{"compound": "Ge1 Mo4 Nb2 S12(010)", "space_group": "#58", "system": "against: TiO2", "method": "r²SCAN", "E_vac − E_VBM (semilocal DFT) [eV]": 5.08, "depth of the conduction band minimum below the vacuum level in semilocal DFT [eV]": 4.34}
{"compound": "Bi1 La2 O7 Ta1(011)", "space_group": "#63", "system": "atoms: as cut, against: InP", "method": "r2SCAN+rVV10", "E_vac − E_VBM (semilocal DFT) [eV]": 6.65, "depth of the conduction band minimum below the vacuum level in semilocal DFT [eV]": 3.76}
{"compound": "bixbyite indium sesquioxide(111)", "method": "r2SCAN+rVV10", "E_vac − E_VBM (semilocal DFT) [eV]": 6.94, "depth of the conduction band minimum below the vacuum level in semilocal DFT [eV]": 5.29, "expt.": "surface electron affinity = 4.18 eV ((111) face, 300 K, photoemission); In2O3 (Ia-3): surface ionisation energy = 8.15 eV"}
{"compound": "Al3 O6 Sc1(100)", "space_group": "#33", "method": "r²SCAN", "E_vac − E_VBM (semilocal DFT) [eV]": 7.74, "depth of the conduction band minimum below the vacuum level in semilocal DFT [eV]": 2.13}
{"compound": "rock salt lead polonide(100)", "system": "atoms: as cut", "method": "r2SCAN+rVV10", "E_vac − E_VBM (semilocal DFT) [eV]": 4.45, "depth of the conduction band minimum below the vacuum level in semilocal DFT [eV]": 4.01}
{"compound": "Au2 F18 Hg2 Pd1(0001)", "space_group": "#147", "method": "r2SCAN+rVV10", "E_vac − E_VBM (semilocal DFT) [eV]": 10.43, "depth of the conduction band minimum below the vacuum level in semilocal DFT [eV]": 8.37}
{"compound": "tristrontium tungstate(11-20)", "space_group": "#148", "method": "r²SCAN", "remark": "from the mean of two faces 0.7 eV apart; about 0.3 eV less on a face of like energy", "E_vac − E_VBM (semilocal DFT) [eV]": 4.77, "depth of the conduction band minimum below the vacuum level in semilocal DFT [eV]": 1.08}
{"compound": "B6 Ba2 O12 Pb1(10-110)", "space_group": "#167", "method": "r2SCAN+rVV10", "E_vac − E_VBM (semilocal DFT) [eV]": 5.61, "depth of the conduction band minimum below the vacuum level in semilocal DFT [eV]": 1.06}
{"compound": "Cs2AgYCl6", "space_group": "Fm-3m", "system": "(110) surface, against: InP", "method": "r2SCAN+rVV10", "remark": "about 1.4 eV less on a face of like energy", "E_vac − E_VBM (semilocal DFT) [eV]": 6.76, "depth of the conduction band minimum below the vacuum level in semilocal DFT [eV]": 2.31}
{"compound": "Ag8 K2 O20 Rb5 V5(100)", "space_group": "#5", "system": "against: CdTe", "method": "r2SCAN+rVV10", "E_vac − E_VBM (semilocal DFT) [eV]": 4.64, "depth of the conduction band minimum below the vacuum level in semilocal DFT [eV]": 2.77}